Simulation summary

At the PET-OMat-S (machine-learned potential) level, B2 W0.5Mo0.5 (space group Pm-3m) shows a formation energy of -0.01 eV/atom.
At the r2SCAN meta-GGA level, tetragonal La2Ni5C3 (space group P4/mbm) (spin-restricted) shows a formation energy of -0.32 eV/atom.
At the r2SCAN+rVV10 level, triclinic US2O9 (space group P-1) shows a formation energy of -2.00 eV/atom.
At the r2SCAN+rVV10 level, monoclinic lanthanum orthotellurate (space group P2_1/c) (spin-restricted) shows a formation energy of -2.75 eV/atom.
According to DFT (PBE), monoclinic Hf(TeO3)2 (space group P2_1/c) has a formation energy of -1.81 eV/atom.
According to DFT (PBEsol), triclinic lutetium tantalate (space group P-1) has a formation energy of -3.27 eV/atom.
According to PET-OMat-S (machine-learned potential), tetragonal LaRhGa3 (space group I4mm) has a formation energy of -0.70 eV/atom.
According to PBE+D3, triclinic H2IBrO2 (space group P-1) has a formation energy of -0.32 eV/atom.
At the DFT (PBE) level, monoclinic Na3Y3I2Br10 (space group P2/m) shows a formation energy of -1.73 eV/atom.
At the r2SCAN+rVV10 level, orthorhombic K2Au2S3 (space group Cmcm) shows a formation energy of -0.71 eV/atom.
At the r2SCAN meta-GGA level, rhombohedral lanthanum monoiodide (space group R-3m) shows a formation energy of -1.19 eV/atom.
According to r2SCAN meta-GGA, orthorhombic Ca2Si (space group Pnma) has a formation energy of -0.55 eV/atom. In the lab, it shows a formation enthalpy of -168 kJ/mol (powder, 298 K, Knudsen effusion mass spectrometry and microbalance).